| Element | Electron affinity (eV) |
|---|---|
| iridium (Ir) | 1.56 |
| platinum (Pt) | 2.13 |